The electron affinity of gold is 223 kJ/mol. Lutetium has an electron affinity of 23 kJ/mol.